Simulation summary

crystal  space group  method  remark  result  experiment
Ba₂MgZrSe₅  Cmc2₁  HSE06  -  calculated minimum direct band gap 1.54 eV; calculated fundamental gap including spin–orbit effects 1.36 eV; calculated lowest direct bandgap including spin-orbit interaction 1.42 eV  -
Na2PbCoO4  I-4  HSE06  -  calculated minimum direct band gap 1.22 eV; calculated fundamental gap including spin–orbit effects 0.88 eV  -
C₁₅H₁₈O₅  P2₁  HSE06  -  calculated minimum direct band gap 3.70 eV; calculated fundamental gap including spin–orbit effects 3.67 eV  -
Cs₂RbOsO₄  C2  HSE06  -  calculated minimum direct band gap 1.76 eV  -
Ba2MnPtO6  P-3m1  HSE06  -  calculated minimum direct band gap 3.57 eV; calculated fundamental gap including spin–orbit effects 3.46 eV  -
AgBiP2Se6  R-3  r2SCAN0  -  calculated minimum direct band gap 3.13 eV  smallest direct gap 1.67 eV (at 20 K, by thermoreflectance, on a thin flake)
Ca₃SeF₃  R3̄  HSE06  -  calculated minimum direct band gap 1.89 eV; calculated fundamental gap including spin–orbit effects 1.59 eV  -
TlDyTe2  R-3m  HSE06  4f levels left out  calculated minimum direct band gap 1.93 eV; calculated fundamental gap including spin–orbit effects 0.83 eV; calculated lowest direct bandgap including spin-orbit interaction 1.73 eV  -
TlCr₃V₂S₈  Cm  HSE06  -  calculated minimum direct band gap 1.79 eV; calculated fundamental gap including spin–orbit effects 1.65 eV  -
spinel MnCr₂S₄  Fd3̄m  HSEsol  -  calculated minimum direct band gap 2.49 eV  -
MgZnGaS₃Cl  Pc  HSE06  -  calculated minimum direct band gap 2.74 eV; theoretical density 3.12 g/cm3; decomposition energy ΔEd (compound minus competing phases) 39 meV atom⁻¹  -
Rb₂SrAs₂O₆  C2/m  HSE06  -  calculated minimum direct band gap 5.14 eV; calculated fundamental gap including spin–orbit effects 5.14 eV  -
SrTaSbO6  P-31c  HSE06  -  calculated minimum direct band gap 4.96 eV; calculated fundamental gap including spin–orbit effects 4.85 eV; calculated lowest direct bandgap including spin-orbit interaction 4.92 eV  -
ZrVO₄  P2/c  HSE06  -  calculated minimum direct band gap 3.01 eV  -
CsRbMoO4  P21/m  r2SCAN  -  calculated minimum direct band gap 5.04 eV  -
Ge₂BSb  I4̄2d  HSE06  -  calculated minimum direct band gap 0.38 eV; calculated fundamental gap including spin–orbit effects 0.12 eV  -